DFT results

When monoclinic Cu2 Sc1 Te4 Y1 in P2/m is calculated with SCAN0, the theoretical band gap is 1.6 eV.

When corundum-type Ti2O3 in R-3c is calculated with DFT (r2SCAN), the theoretical band gap is 0.0 eV. In experiments on it, the band gap is 0.2 eV (corundum, 298 K).

When rhombohedral Ag2 I6 Te1 in R-3 is calculated with HSE06+D3, the theoretical band gap is 2.3 eV.

When perovskite NaFeF₃ is calculated with hybrid DFT (HSE06), the theoretical band gap is 3.7 eV.

We ran HSEsol on fcc Ca in Fm-3m (+3% uniaxial strain along [111], other dimensions held) and found that its theoretical band gap is 0.0 eV. As measured, unstrained Ca (Fm-3m) has a band gap of 0 eV (a metal, no gap).

When cubic Ag1 Al1 Ni1 Ta1 in F-43m is calculated with HSE12, the theoretical band gap is 0.0 eV.

When rhombohedral Al2 Ga1 In1 O6 in R-3 (under uniaxial strain of +0.5% in the [0001] direction) is calculated with hybrid DFT (HSE06), the theoretical band gap is 5.0 eV.

We ran r2SCAN+rVV10 on monoclinic C₁₇H₁₅BrO in P2₁ and found that its theoretical band gap is 3.2 eV.